Calculated properties

## Tl2BiAuCl6 (No. 1)
r2SCAN+rVV10 shifted to the HSE06 gap results
refractive index at 589 nm (at 47° from b): 2.17
refractive index at 589 nm (at 17° from a): 2.19
refractive index at 589 nm (nearly perpendicular to the ab plane): 2.27

## In5Te3 (No. 63)
r2SCAN+rVV10 results
mean interband ε2 from 800 to 2500 nm: 27

## AgCu3F7 (No. 2)
r²SCAN results
distance to the next valence band of its spin: 0.03 eV

## AlGeO3 (No. 162), at 300 K
r²SCAN results
median free path (heat carriers): 210 nm
median speed (heat carriers): 4.7 km/s
median lifetime (heat carriers): 41 ps

## B2 YAu (Pm-3m)
r²SCAN results
bulk modulus: 95 GPa

## YPd4Ag (No. 216)
r²SCAN results
mean Bader charge (Y): 1.83 e
mean Bader charge (Pd): -0.43 e
mean Bader charge (Ag): -0.10 e

## Y3Co6Al2 (Im-3m)
r²SCAN results
net moment: 0.60 μB/atom

## Cs2SrP4O12 (I-4)
r2SCAN shifted to the HSE06 gap results
onset of direct absorption at 1 per μm: 8.21 eV
calculated onset above band gap: 0.74 eV
onset of direct absorption at 10 per μm: 9.09 eV
direct absorption at 589 nm: 0.00 per μm
efficiency of an ideal solar cell 0.5 μm thick by direct absorption: 0.0 %

## ordered Sr0.75Ca0.25S (No. 65)
r²SCAN results
shear modulus: 37 GPa
Young's modulus: 90 GPa

## baddeleyite-type NbON (P21/c)
r²SCAN results
distance to the next valence band: 0.00 eV

## Ta2V4W5 (No. 2)
r²SCAN results
interband ε2 (3 eV): 19
interband ε2 (5 eV): 19

## a-C6O7Si87 (ρ = 2.470 g/cm³)
r2SCAN+rVV10 results
remark: a learned potential made the glass
Young's modulus: 125.499 GPa
mean bond length: 2.240 Å
formation energy: -0.028 eV/atom
pressure: 1.874 GPa

## tetragonal AgGaS2 (101) grown on orthorhombic CaZrO3 (010)
r2SCAN+rVV10 results
work of separation: 0.892 J/m²
shortest distance across: 1.82 Å
interface dipole: 0.643 eV

## MnAu3Mg (No. 11)
PBEsol+DMFT results
largest lasting moment of a d shell in the paramagnet: 3.778 μB
largest instantaneous moment of a d shell: 3.868 μB

## SrTeO3 (P21/c), (001) surface, ending in O over Sr, from the bulk band edges
r²SCAN results
surface ionization energy: 5.34 eV

## scheelite-type YVO4
OFR2 results
energy of formation: -3.14 eV/atom

## Sm2InGe2 (P4/mbm)
r²SCAN results
reflectance (450 nm): 53 %
reflectance (550 nm): 52 %
reflectance (633 nm): 57 %
reflectance (650 nm): 57 %

## TiW3N6 (No. 193)
r²SCAN results
mean absorption of a small sphere in water from 400 to 700 nm: 6.5 μm² per μm³

## tetragonal AgInSe2, -1.5% uniaxial strain along [110]
PET-OMAD-S (machine-learned potential) results
remark: without LO-TO splitting
top optical phonon: 202 cm-1
experimental value: unstrained AgInSe2 (I-42d): highest zone-centre phonon = 219 cm⁻¹ (single crystal, polarised far-infrared reflectivity at room temperature)

## BaTm2O4 (Cmcm)
r²SCAN results
lattice thermal conductivity along a at 300 K by the Boltzmann equation in r2SCAN: 10.28 W/(m K)
lattice thermal conductivity along b at 300 K by the Boltzmann equation in r2SCAN: 6.47 W/(m K)
lattice thermal conductivity along c at 300 K by the Boltzmann equation in r2SCAN: 6.18 W/(m K)
free path beyond which half of the heat is carried at 300 K by the Boltzmann equation in r2SCAN: 28.2 nm
mean lattice thermal conductivity with one isotope of each element at 300 K by the Boltzmann equation in r2SCAN: 7.66 W/(m K)
share of the heat-carrying phonons' scattering that is by four-phonon collisions at 300 K by the Boltzmann equation in r2SCAN: 6.5 %

## Rh2FeGa (No. 225)
PBEsol+DMFT at 600 K with a fixed double counting, paramagnetic results
paramagnet's gap by DMFT: 0.0 eV
largest instantaneous local moment along one axis by DMFT: 3.13 μB
paramagnet's largest lasting local moment along one axis by DMFT: 3.00 μB

## Ca2Ir2Zn3Ga (No. 8)
r²SCAN results
states at the Fermi level per eV per atom of its element (Ca 3d): 0.26
states at the Fermi level per eV per atom of its element (Ir 5d): 0.39
states at the Fermi level per eV per atom of its element (Zn 3d): 0.010
states at the Fermi level per eV per atom of its element (Ga 4s): 0.062
states at the Fermi level per eV per atom of its element (Ga 4p): 0.43

## BaPt2As (No. 122)
HISS results
lowest optical phonon at the zone centre (negative if imaginary): 25.18 cm⁻¹

## BiIn2GaS6 (P21/m), In on Bi's site, in the growth that favours it most
r2SCAN+rVV10 with HSE06 band edges results
remark: further charges may be stable
formation energy with Fermi level in mid gap: 0.74 eV

## LaNi4Ga6 (P-6m2)
r²SCAN results
width of hyperbolic range: 0.00 eV
mean interband ε2 from 800 to 2500 nm: 45

## tetragonal KHF2, point defect S_F
HSE06 results
remark: further charges may be stable
transition level above valence band (0/-1): 5.24 eV
transition level below conduction band (0/-1): 4.16 eV

## AgNi8In3 (No. 160), on the lattice of AgCu8In3
BEEF-vdW results
net moment: 0.14 μB/atom

## CoPO4 (Pna21)
r2SCAN+U results
bulk modulus: 5 GPa

## BaSr2Mg6N6 (P-31m), (2-1-11) surface
r2SCAN+rVV10 results
surface semilocal ionisation energy: 2.79 eV
surface semilocal electron affinity: 0.80 eV

## RbBe2PuCl8 (No. 148)
r2SCAN+U results
volume: 26.0 Å³/atom

## KLaTe2 (No. 166)
r2SCAN+rVV10 and r2SCAN results
electron Frohlich coupling: 1.83
electron polaron binding: 38 meV
electron polaron mass: 0.82 m_e
hole Frohlich coupling: 1.95
hole polaron binding: 40 meV
hole polaron mass: 1.1 m_e

## KLiCdS2 (P3m1)
r²SCAN results
mean electron mass: 0.26 m_e